| formula | space group | case | experimental value | theory | remark | result |
|---|---|---|---|---|---|---|
| spinel MnIn2O4 | - | +0.75% (001) biaxial strain | - | PBE+U | - | maximum site-projected spin moment 4.702 Bohr magnetons |
| RbBe2Sb2 | I4/mmm | - | - | r2SCAN+rVV10 | - | formation energy per atom -0.20 eV per atom |
| ZrTiNi2P2 | P21/m | - | - | r²SCAN | - | spin polarization P of the electric current (P < 0 for minority spin) 0.0 %; smallest principal plasma frequency 1.79 eV; ħω_p (largest principal component) 2.58 eV; ρ × λ 23.4 10⁻¹⁶ Ω m²; best-axis resistivity scaling figure of merit ρ0 × λ 17.4 10⁻¹⁶ Ω m²; resistivity–mean free path product along the least favorable axis 34.9 10⁻¹⁶ Ω m² |
| WSe2O7 | P1 | - | - | r2SCAN+rVV10 | - | D_calc 5.40 g/cm3; cohesive energy 4.70 eV per atom |
| BaNiAs | P63/mmc | - | - | r²SCAN | - | cell volume per atom 23.9 Å³ per atom |
| La13Mn2Ag4 | Immm | - | - | r²SCAN | - | net magnetization 0.00 μB per atom |
| montroydite (mercury(II) oxide) | Pnma | - | - | r²SCAN | - | computed min. direct gap 1.96 eV |
| AlBNAs | R3m | -3% [0001] uniaxial strain | - | PBE+rVV10L | - | elastic strain energy 12.27 meV per atom; axial stress under uniaxial loading (tensile positive) -10.44 GPa |
| Hf2Ta2NbCN4 | Cm | - | - | GGA-PBEsol | - | mean nearest-neighbour (NN) distance of niobium for a coordination number of 6 2.256 Å; mean nearest-neighbour (NN) distance of tantalum for a coordination number of 6 2.207 Å |
| RbCl4 | I41/amd | - | - | r2SCAN+rVV10 | - | formation energy per atom -0.83 eV per atom |
| CsCuF6 | R-3m | - | - | r²SCAN | - | D_calc 3.76 g/cm3; energy above the convex hull of competing phases 23 meV per atom; cohesive energy 2.88 eV per atom |
| WTiN | R3m | - | - | GGA-PBE | - | cell volume per atom 12.3 Å³ per atom |
| ZrCo6Ge6 | P6/mmm | - | - | GGA-PBE | - | formation energy per atom -0.32 eV per atom |
| Au-covered Ag(111) held at 25 °C under 1 Pa | - | - | - | PBE | - | lowest energy of exchange with the subsurface layer -0.04 eV; ΔE‡(O + H) 0.83 eV; barrier height for OH + H 0.44 eV |
| TlCoCl3 (thallium cobalt trichloride) | R-3c | - | - | HSE | - | largest atomic magnetic moment 2.67 Bohr magnetons; magnetization 0.00 T; ferromagnetic stabilization energy relative to the lowest competing magnetic order -72 meV per magnetic atom |
| Cs2S | P63/mmc | - | - | derived from G₀W₀@HSE06 | - | G0W0 correction to the HSE06 band gap 1.12 eV |
| BN (boron nitride) | P-6m2 | 2D sheet, 1-layer slab | BN (P-6m2): optical gap = 5.83 eV (film, 1 layer, UV-vis absorption) | HSE | - | computed energy gap 5.62 eV |
| In2AsSeI | Pmn21 | - | - | r2SCAN+rVV10 | - | formation energy per atom -0.53 eV per atom |
| SrAl2Ga2 | P-3m1 | - | - | GGA-PBE | without LO-TO splitting | ω_max(Γ) 244 cm⁻¹ |
| PtRhSe2I2 | P2/m | - | - | r2SCAN+rVV10 | - | cell volume per atom 27.4 Å³ per atom |
| ScInGaN3 | P3m1 | +2.25% biaxial strain parallel to (0001), zero out-of-plane strain | - | HSE | - | computed energy gap 2.49 eV |
| K2CuAs | Cmcm | - | - | r²SCAN | - | net magnetization 0.00 μB per atom |
| InGa2P2As | P3m1 | under 4 GPa | - | GW (G₀W₀@PBE) | - | computed lowest direct bandgap 0.913 eV |
| PdGeP | P213 | - | - | r²SCAN | - | formation energy per atom -0.20 eV per atom |